With r2SCAN, we obtain for monoclinic Ti2Si2O7 (C2/m, no. 12) a theoretical smallest direct band-gap energy E_g,dir of 1.05 eV. With r2SCAN+rVV10 shifted to the HSE06 gap, we obtain for tetragonal Tl3Ge2Cl7 (I4/mmm, no. 139) a refractive index at 589 nm (E ⊥ c) of 2.59 and a refractive index along the c axis at 589 nm of 2.49. Calculations on tin-119 Mössbauer spectra of trigonal barium palladium tin oxide Ba3PdSn2O9 (P-3m1, no. 164) with r2SCAN yield an isomer shift at Sn nuclei (CaSnO3 or SnO2 standard) of 0.06 mm/s, an electric quadrupole splitting at the tin nucleus of -0.01 mm/s, a principal component of the electric field gradient at the tin site of 0.107 ×10²¹ V/m² and an electric field gradient asymmetry η at the tin nucleus of 0.00. Calculations on the (111) surface plane of CsCl-type RhGa (terminated by a half layer of Rh, with Ga beneath) with r2SCAN yield a directionally averaged tensile surface stress of 2.9 N/m. With LDA, we obtain for wurtzite GaN (P6_3mc, no. 186) an average electron effective mass of 0.17 m₀. In the lab, GaN (P63mc) shows an electron mass of 0.22 m_e (300 K, experimental literature value). Calculations on p-type conduction in PbFCl-type CaHCl (P4/nmm, no. 129) with r2SCAN + spin-orbit coupling (remark: The holes are so heavy that they may hop rather than move in bands, which the calculation assumes) yield a peak thermoelectric power factor per relaxation time at 300 K of 12 ×10¹⁰ W/(m K² s), a peak thermoelectric power factor per relaxation time at 600 K of 21 ×10¹⁰ W/(m K² s) and a peak thermoelectric power factor per relaxation time at 900 K of 29 ×10¹⁰ W/(m K² s). With LDA, we obtain for Ag3TaSSe3 (R3m) (remark: without LO-TO splitting) a top zone-centre optical mode of 381 cm-1. With r2SCAN with HSE06 band edges, we obtain for interstitial Si in alpha-Si3N4 (P31c) an unpaired electron count at charge -4 of 0.00.